Simulation summary

DFT (r2SCAN) run on Hf₁₀RuSb₅ (I422, no. 97) finished: cell volume per atom = 21.0 Å^3/atom
r²SCAN+rVV10 run on Rb₂FeCrSe₄ (Fddd, no. 70) finished: energy above the hull (EAH) = 44 meV per atom, E_coh per atom = 3.62 eV/atom, theoretical density = 4.21 g cm⁻³
DFT (r2SCAN) run on Ti2FePdBi2 (I-42d) finished: modulus of rigidity (G) = 42.0 GPa, Young modulus = 109 GPa, Poisson's ratio ν = 0.30, theoretical density = 9.38 g cm⁻³, bulk modulus = 91.8 GPa, universal anisotropic index = 0.05
r²SCAN+rVV10 run on Cs₃Tl₂InCl₆ (C2/m, no. 12) finished: centre of gravity of the occupied In 5s states with respect to the top of the valence band = -1.89 eV, per-atom electron population of the occupied In(5p) states = 0.7, per-atom electron population of the occupied Cl(3p) states = 5.6, centre of gravity of the occupied Cl 3p states with respect to the top of the valence band = -2.03 eV
r²SCAN+U run on BaCo₂O₄ (Pmmn, no. 59) finished: electron DOS effective mass = 1.1 mₑ, Nc at 300 K = 2.8e+19 cm^-3, energy offset of the second conduction band from the first = 0.12 eV, hole eff. mass = 3.3 mₑ, valence-band density-of-states effective mass = 9.5 mₑ, effective density of states in the valence band at 300 K = 7.3e+20 cm^-3
DFT (r2SCAN) run on CsTeSe3 (P21/c) finished: theoretical Kane energy at the minimum direct band gap = 0.42 eV
r²SCAN with HSE06 band edges run on ordered Ga₀.₇₅Al₀.₂₅N (Cm, no. 8), point defect N_Ga, Wyck. 2a, frac. coords. 0 0 0 finished: E_ZPL (hole capture, initial charge 0) = 1.93 eV, relaxation energy E_rel (hole capture, initial charge 0) = 0.68 eV, ⟨ħω⟩ (h⁺ capture, initial q = 0) = 57 meV, lower limit on the Huang–Rhys factor for hole capture by a center of charge 0 = 11.8, classical hole capture barrier (q = 0) = 0.57 eV, PL band maximum ħω_max for radiative capture of a VBM hole in charge state 0 = 1.25 eV
WC run on MgLuCu₂ (P4/mmm, no. 123) finished: cell volume per atom = 17.1 Å^3/atom
DFT (r2SCAN) run on Rb₂HgF₆ (Fm-3m, no. 225) finished: average atomic basin volume of rubidium from Bader analysis = 25.5 Å³, average atomic basin volume of mercury from Bader analysis = 13.5 Å³, average atomic basin volume of fluorine from Bader analysis = 16.4 Å³
DFT-PBEsol run on BaCu₂O₃ (Cmmm, no. 65) (remark: doubtful: differences from other cells or methods may come from unequal k-meshes, smearings or other settings) finished: ω_max(Γ) of the simulation cell = 613.7 cm-1
DFT (r2SCAN) run on YVB4 (Pbam) finished: E_form = -0.77 eV/atom
hybrid DFT (HSE06) run on Sc₆Lu₂InS₃ (C2/m, no. 12) finished: mean density of states in a window of roughly ±0.4 eV centred on EF = 0.769 states/eV per atom
r²SCAN+rVV10 run on Pm-3m Fe4N(100) on Pnma Ba3GeO(010) (remark: this method failed a lab check: work of separation) finished: W_sep = 1.29 J/m²
DFT (r2SCAN) run on Zr3N2 (R-3m) finished: free-carrier plasma frequency = 2.82 eV, root-mean-square Fermi velocity = 3.40 ×10⁵ m/s, electrical resistivity times electron MFP = 23.2 ×10⁻¹⁶ Ω m², lowest free-carrier plasma energy = 2.51 eV, maximum plasma frequency = 3.35 eV, resistivity–mean free path product along the best axis = 18.7 ×10⁻¹⁶ Ω m²
r²SCAN+rVV10 run on LaAmBr4 (C2/c) finished: Am spin moment magnitude (with SOC) = 6.51 μB
hybrid DFT (HSE06) run on ZnV₂O₆ (P-1, no. 2) finished: theoretical minimum direct energy gap = 3.85 eV, theoretical band gap in the presence of spin-orbit coupling = 3.67 eV; vs measured: ZnV2O6 (C2/m): smallest direct gap 2.6 eV (powder, diffuse reflectance), band gap 2.09 eV (powder, diffuse reflectance)
r²SCAN+rVV10 shifted to the HSE06 gap run on C₂₀H₁₄Br₂O₂ (P-1, no. 2) finished: RI (long-wavelength limit) = 1.84, electronic dielectric constant = 3.40, refractive index at 589 nm = 1.91, long-wavelength birefringence = 0.292, birefringence (λ = 589 nm) = 0.329, νd = 17
DFT (r2SCAN) run on Ca3AsN (Pnma), at 600 K finished: lattice thermal conductivity κL in the a direction = 1.4 W m-1 K-1, κ_lat (b axis) = 1.4 W m-1 K-1, lattice thermal conductivity along the c axis = 1.4 W m-1 K-1
DFT (r2SCAN) run on La₃CuO₆ (P2/m, no. 10), point defect V_O[0], Wyckoff position 2j (0.5, 0.25, 0), O-rich limit finished: unrelaxed defect formation energy = 4.55 eV
r²SCAN with HSE06 band edges run on Ag₅SbS₄ (Cmc2₁, no. 36), point defect Sn_Sb (remark: further charges may be stable) finished: transition level (+/−) above Ev = 0.10 eV, transition level (+/−) below Ec = 1.46 eV
v2-sregTM run on TiPt₂S₂Se₄ (P-3m1, no. 164), point defect Cl_Se (site 1 of 2), 1-in-16 replacement finished: mean density of states in a window of roughly ±0.4 eV centred on EF = 0.383 states/eV per atom
r²SCAN+rVV10 run on C₆H₁₈MgN₄O₁₂S₂ (P-1, no. 2) finished: shortest H–O distance = 0.97 angstrom, shortest N–H distance = 1.02 angstrom, shortest H–C distance = 1.08 angstrom, shortest N–C distance = 1.33 angstrom, nearest-neighbour spacing d(C–C) = 1.39 angstrom, shortest O–S distance = 1.47 angstrom
r²SCAN+U+rVV10 run on CsCuCrCl₆ (C2, no. 5) finished: net magnetic moment μ = 0.00 μ_B/atom
r²SCAN+rVV10 run on amorphous Ge₂₅As₁₅Te₆₀ (at.%) (remark: a learned potential made the glass) finished: density (d) = 5.325 g cm⁻³, Young modulus = 20.893 GPa, mean coordination = 2.693, average bond length d_avg = 2.647 angstrom, ΔEf = 0.071 eV/atom